DFT results

Calculations on TiGeSi4O12 in I-4 with r²SCAN yield a magnetic moment per atom of 0.00 μB per atom.
Calculations on CdGe5Te6 in Cm with r2SCAN+rVV10 yield a crystal density of 6.29 g/cm³, a signed distance to the hull of all other phases (positive above) of 47 meV atom⁻¹, a cohesive energy (E_coh) of 3.15 eV per atom and a Fermi-level density of states of 0.00 per eV per atom.
With MACE-MPA-0 (machine-learned potential), we obtain for the (010) surface of TiVSi4 in Amm2 (6.9 Å thick film) a surface energy per unit area of 1.94 J/m2.
Calculations on HgF2 in Fm-3m with HSE06@PBE yield a calculated bandgap energy of 2.97 eV.
Measurements on V2O3 (R-3c) find a formation enthalpy of -296 kcal/mol, or -2.57 eV/atom (298 K). With PBE, we obtain for corundum-type V2O3 in R-3c a ΔHf of -2.27 eV per atom.
With PBE, we obtain for O-site N (next to 3 Mg and 1 Zn) in MgZnO2 in R3m (+3% biaxial strain in the (0001) plane (cubic {111}), 1 in 14 substituted) a net spin magnetisation per cell of 1 Bohr magnetons.
Calculations on SrCuGe in P-6m2 with r²SCAN yield a minimum principal-axis plasma energy ħω_p,min of 2.16 eV, a flat-surface absorptance averaged over the solar spectrum of 43 %, a plasmonic quality factor −ε1/ε2 at 555 nm of 0.50, a reflectance at 555 nm of 67 % and a reflectance difference between polarizations at 555 nm of 39 points.
Measurements on ZnCO3 (R-3c) find a formation enthalpy of -810.7 kJ/mol (298 K). With MACE-MPA-0 (machine-learned potential), we obtain for calcite-type ZnCO3 a ΔHf of -1.58 eV per atom.
Calculations on cubic ZrN with PBEsol yield a 300 K nanowire resistivity for a square cross section 8 nm on a side of 17.1 μΩ·cm.
With r2SCAN+U, we obtain for Ag2MnTeO6 in P-31c a calculated bandgap energy of 1.05 eV.
Calculations on LiAgIn2Te4 in Pc with HSE06 yield a calculated bandgap energy of 1.68 eV.
In the lab, Mn2P2O7 (C2/m) shows a volume of 11.45 Å³/atom (diffraction). Calculations on thortveitite-type Mn2P2O7 with r2SCAN+rVV10 yield a mean atomic volume of 11.3 Å³/atom.